Calculations on ordered Cs1.5K0.5ZnSn (Pm) with r2SCAN with spin–orbit coupling yield a valence-band spin splitting Δv of 12 meV, an α (VB spin splitting) of 0.10 eV Å and a conduction-band spin splitting Δc of 0.00 meV. Calculations on KAlTe2 (potassium aluminum telluride) (I4/mcm) with r2SCAN+rVV10 yield a centroid of the K-projected phonon DOS of 105 cm-1, a centroid of the Al-projected phonon DOS of 274 cm-1 and a centroid of the Te-projected phonon DOS of 95 cm-1. Calculations on the (151) MAB phase AlMn2B2 surface with DFT (r2SCAN) yield a surface energy σ of 2.3 J/m2. Calculations on K2AuTaSe4 (potassium gold tantalum selenide) (Fddd) with r2SCAN+rVV10 yield an energy above the ground-state hull of 2 meV atom⁻¹, a cohesive energy per atom of 4.11 eV per atom, a mass density of 5.46 g/cm^3 and a formation energy per atom including spin-orbit coupling of -1.005 eV per atom. Calculations on a random alloy of Ga1.875Dy0.125O3 (C2/m) with DFT (r2SCAN) yield a volume of 11 Å³ per atom. Calculations on NaGaSn2F8 (sodium gallium tin fluoride) (P-1) with DFT (r2SCAN) yield an electron effective mass mn* (density of states) of 1.7 m₀, an effective density of states in the conduction band at 300 K of 5.6e+19 cm⁻³, an E_CB2 − E_CB1 of 0.15 eV, a hole eff. mass of 1.4 m₀, a mdh* of 2.6 m₀ and an effective valence band density of states (300 K) of 1e+20 cm⁻³. Calculations on CaPd7Ge2 (calcium palladium germanide) (I4/mmm) with DFT (r2SCAN) yield a ΔEf of -0.5 eV per atom. With hybrid DFT (HSE06), we obtain for the (110) surface plane of CaScSe2 (calcium scandium selenide) (P4/mmm) (14.0-Å-thick slab) a N(E) within ~0.2 eV of EF of 0.327 states/eV per atom. With DFT (r2SCAN), we obtain for MgTe (magnesium telluride) (F-43m) a volume of 34 Å³ per atom. When MgTe (P63mc) is measured, the volume is 32.42 Å³/atom (diffraction). Calculations on Y2Ni5Cu5 intermetallic (Pmmm) with DFT (r2SCAN) yield an imaginary dielectric function ε2 (interband only) at 0.5 eV of 105, an imaginary dielectric function ε2 (interband only) at 0.75 eV of 71, an imaginary dielectric function ε2 (interband only) at 1 eV of 45, an imaginary dielectric function ε2 (interband only) at 1.25 eV of 32, an imaginary dielectric function ε2 (interband only) at 1.5 eV of 24 and an imaginary dielectric function ε2 (interband only) at 2 eV of 18. With r2SCAN+rVV10, we obtain for MgSbO2Cl (P21/m) a hole effective mass at 11° from [10−1] of 0.70 m₀, a b-axis hole mass mh,b of 1.1 m₀ and a mh* (23° from a*) of 4.1 m₀. Calculations on Ca4SiI4 (C2/m) with r2SCAN+rVV10 yield an electric field gradient Vzz at Si of 0.67 ×10²¹ V/m² and an EFG asymmetry (Si) of 0.62. With hybrid DFT (HSE06), we obtain for Sr2YFeO6 (strontium yttrium iron oxide) (Fm-3m) a theoretical VBM–CBM gap of 2.0 eV. With DFT (PBEsol), we obtain for Er3InO (Pm-3m) a N(E) within ~0.2 eV of EF of 2.602 states/eV per atom, a spin polarization around the Fermi energy of -93.36 % and a maximum spin magnetic moment on a single atom of 2.419 μ_B. With DFT (r2SCAN), we obtain for La2Ag3ZnAl4 intermetallic (P-4m2) a reflectance (λ = 450 nm) of 52 %, a reflectance (λ = 550 nm) of 54 %, a reflectance (λ = 633 nm) of 52 % and a reflectance (λ = 650 nm) of 51 %. With r2SCAN+U, we obtain for TiVO4 (C2221) a magnitude of the V quadrupole coupling constant of 5.25 MHz and a position of the highest-frequency peak in the vanadium NQR spectrum of 1.09 MHz. Calculations on the (10-10) Ra2SiO4 surface (P-3m1) with DFT (r2SCAN) (remark: perhaps lowered by a distortion) yield a surface energy σ of 0.7 J/m2. Calculations on Th2Zn17 intermetallic (R-3m) with DFT (r2SCAN) yield an unscreened plasma frequency of 3.82 eV, a Fermi velocity vF (rms) of 6.50 ×10⁵ m/s, a ρλ of 23.2 ×10⁻¹⁶ Ω m², a lowest plasma frequency ωp of 3.71 eV, a largest principal plasma frequency of 4.03 eV and an electrical resistivity times electron mean free path (ρ·λ) for transport along the best axis of 21.7 ×10⁻¹⁶ Ω m². With DFT (r2SCAN), we obtain for Mg2Cu3Zn intermetallic (R-3m) a ΔEf of -0.2 eV per atom. With r2SCAN+rVV10 with HSE06 band edges, we obtain for an orthorhombic As2SO6(001)/tetragonal Ba2ZrO4(001) heterostructure a ΔEv (As2SO6 relative to Ba2ZrO4) of -0.94 eV and a ΔEc (As2SO6 relative to Ba2ZrO4) of 0.17 eV. With r2SCAN+rVV10, we obtain for FeVSe4 (iron vanadium selenide) (Cm) a Fe local moment of 1.80 μ_B and a V local moment of -0.75 μ_B. With r2SCAN+U, we obtain for Ba2BiFeO5 (barium bismuth iron oxide) (Cmc21) an energy above the ground-state hull of 80 meV atom⁻¹, a mass density of 6.54 g/cm^3 and a formation energy per atom including spin-orbit coupling of -2.143 eV per atom. With r2SCAN+rVV10, we obtain for P6/mmm NbAu2(11-20) on R-3m SnSb2Te4(0001) (remark: this method failed a lab check: work of separation) an ideal work of separation of 1.27 J/m2. Calculations on Mn3Ge5Br16 (Cm) with r2SCAN+U+rVV10 yield an energy above the ground-state hull of 21 meV atom⁻¹ and a mass density of 4.29 g/cm^3. With DFT (r2SCAN), we obtain for the (110) Ga2MgGeN4 surface (I-42m) (top layer N, then 2 Ga, from the bulk band edges) a surface ionization potential of 6.5 eV. Calculations on the (C_Al–Hf_Al) defect complex in corundum (Al2O3) with DFT (r2SCAN) (remark: C_Al–Hf_Al(0) has rearranged away from the named sites; C_Al–Hf_Al(-2) has rearranged away from the named sites) yield a charge-state transition level (0/2−) referenced to the VBM of 5.04 eV. With hybrid DFT (HSE06), we obtain for C6H6NNaO3S (P21/c) a theoretical Eg (1L) of 4.40 eV. With r2SCAN shifted to the HSE06 gap, we obtain for YCmS3 (Cmcm) a long-wavelength limit of the optical refractive index n∞ of 2.58, an optical dielectric constant of 6.67, a 589 nm refractive index of 2.79, an optical anisotropy Δn in the long-wavelength limit of 0.105, a birefringence at 589 nm of 0.138 and a direct absorption onset at α = 1 μm⁻¹ of 2.64 eV. With hybrid DFT (HSE06), we obtain for holes trapped by the film itself in amorphous Si3N4 (remark: this method missed its lab check in oxides; a learned potential made the glass) a standard deviation over sites of the vertical charge transition level above the VBM, charge +1 to 0 of 0.15 eV. With PET-OMAD-S (machine-learned potential), we obtain for InGaAlN3 (indium gallium aluminum nitride) (P3m1) a ΔEf of -0.6 eV per atom. Calculations on Ba4Ti3O10 (I4/mmm) with hybrid DFT (HSE06) yield an optical dielectric constant of 4.91, an index of refraction of 2.21, a linear birefringence of 0.033, a reflectance R (hν < Eg) of 0.143 and an electronic contribution to the polarizability of 31.7 Å³ per formula unit. With DFT (r2SCAN), we obtain for In3PO4 (P63) a shortest P–O bond length of 1.55 angstrom and a shortest In–O bond length of 2.39 angstrom.